Computed values

Formula  Space group  System  lab value  Theory  Remark  Highest-frequency Γ mode without LO–TO splitting [1/cm]
monoclinic RbLiMg$_3$O$_4$  Cm, no. 8  -  -  DFT (r2SCAN)  without LO-TO splitting  631
tetragonal Hg$_4$SSe$_2$Te  P$\bar{4}$m2, no. 115  in the unit cell of Cd$_4$SSe$_2$Te  -  DFT (PBEsol)  without LO-TO splitting  232
triclinic Li$_2$NiW$_2$O$_8$  P$\bar{1}$, no. 2  -  highest zone-centre phonon 915 cm⁻¹ (powder, infrared absorption)  r2SCAN+U  without LO-TO splitting  917
BaPdAlSi2  I-4m2  -  -  PET-OMAD-S (machine-learned potential)  without LO-TO splitting  338
orthorhombic In$_2$SnO$_5$  Cmcm, no. 63  -  -  DFT (PBEsol)  without LO-TO splitting  733
monoclinic SrPbLaTaO$_6$  Cm, no. 8  -  -  DFT (r2SCAN)  without LO-TO splitting  771
C2H9NO6P2  P-1  -  -  r2SCAN+rVV10  has imaginary modes; without LO-TO splitting  3413
rhombohedral NbGaF$_6$  R$\bar{3}$, no. 148  -  -  DFT (r2SCAN)  without LO-TO splitting  667
cubic Ca$_2$Rh  Fm$\bar{3}$m, no. 225  -  -  DFT (r2SCAN)  without LO-TO splitting  200
Zn4Si  Im-3m  -  -  hybrid DFT (HSE06)  without LO-TO splitting  351
tetragonal CrBe$_{12}$  I4/mmm, no. 139  -  -  DFT (r2SCAN)  without LO-TO splitting  889
rhombohedral Mg$_2$InIrO$_6$  R3, no. 146  -  -  DFT (r2SCAN)  without LO-TO splitting  707
BaHgSe2  Amm2  +2% uniaxial strain along [100]  -  DFT (r2SCAN)  without LO-TO splitting  237
trigonal LaRhIrO$_6$  P$\bar{3}$1c, no. 163  -  -  DFT (r2SCAN)  without LO-TO splitting  690
monoclinic Ag$_2$SiSe$_3$  P2$_1$/c, no. 14  in the unit cell of Ag$_2$SiS$_3$  -  DFT (r2SCAN)  without LO-TO splitting  492
inverse perovskite La$_3$InN  -  under biaxial strain of +4.5% in the (001) plane  -  DFT (r2SCAN)  without LO-TO splitting  323